Within DFT-r2SCAN, sulvanite-type Cu3NbTe4 is found to have a formation energy with respect to competing phases of -101 meV atom⁻¹.
Within r²SCAN+rVV10, the orthorhombic WO2Br2(100) surface in No. 26 is found to have a depth of the valence band maximum below the vacuum level in semilocal DFT of 7.11 eV and a CBM depth below vacuum (semi-local functional) of 5.67 eV.
orthorhombic CsMnO3 in No. 57 was studied in DFT-r2SCAN, where its max. atomic moment equals 1.28 Bohr magnetons, its magnetisation μ0M equals 0.00 T and its lowest energy among non-FM spin configurations, referenced to FM equals -27 meV per magnetic atom.
Within DFT-r2SCAN, Na2HfS3 in C2/m is found to have a density of 4.28 g/cm³, a formation energy with respect to competing phases of -182 meV atom⁻¹ and a cohesive energy per atom of 4.62 eV/atom.
PtCu in P-6m2 was studied in LDA (VWN), where its mean Fermi speed equals 7.314 10⁵ m/s, its orientationally averaged unscreened plasma frequency equals 6.956 eV, its Drude ħω_p (ab-plane component) equals 7.682 eV, its c-axis unscreened plasma energy equals 5.209 eV, its orientation-averaged ρλ product equals 8.024 10⁻¹⁶ Ω m² and its product of resistivity and electron mean free path in the ab plane equals 6.820 10⁻¹⁶ Ω m².
Within DFT-PBEsol, orthorhombic WMo in No. 65 is found to have an a-axis length of 3.144 Å, a lattice parameter b of 4.444 Å, a c of 4.441 Å, a density of 14.98 g/cm³ and a mean nearest-neighbor separation of 2.720 Å.
Within DFT-PBE, orthorhombic Ca2Pt2Ge in No. 71 is found to have a density of 8.38 g/cm³, a cohesive energy per atom of 4.64 eV/atom and a density of states at the Fermi energy of 0.48 per eV per atom.
orthorhombic RbPd2Tl in No. 65 was studied in DFT-r2SCAN, where its formation energy from the elements equals -0.17 eV/atom.
Within DFT-PBE, cubic AuAl in No. 198 is found to have a formation energy from the elements of -0.33 eV/atom. In the lab, AuAl (β) shows a formation enthalpy of -77.4 kJ/mol.
Within DFT-PBE, trigonal Cs4Fe4O7F2 in No. 147 is found to have a calculated lowest direct bandgap of 1.74 eV.
trigonal Rb2LiAu3 in No. 164 was studied in GW (G0W0 from PBE), where its calculated band gap equals 0.70 eV.
Within r²SCAN with independent particles and HSE06's gap, hexagonal Na3Nb3O6(BO3)2 in No. 189 is found to have an ε∞ (IPA) of 3.93, a νd of 20.0 and an absorption coefficient at 589 nm of 0.00 per μm.
spinel CoRh2O4 (at 6 gigapascals) was studied in RPBE+U, where its largest on-site spin moment equals 2.727 Bohr magnetons. As measured, CoRh2O4 (cubic spinel, Fd-3m) at ambient pressure has an ordered moment of 3.11 μB (for Co, 4 K, neutron powder diffraction).
Within r²SCAN+U, CrOF2 in I41/amd is found to have a density of 2.86 g/cm³ and a formation energy with respect to competing phases of 133 meV atom⁻¹.
tetragonal MgZrF6 in No. 132 was studied in DFT-r2SCAN, where its density equals 4.29 g/cm³, its formation energy with respect to competing phases equals 32 meV atom⁻¹ and its cohesive energy per atom equals 5.52 eV/atom.
vacancy-ordered double perovskite Rb2PtBr6 was studied in DFT-PBE, where its calculated band gap equals 1.27 eV.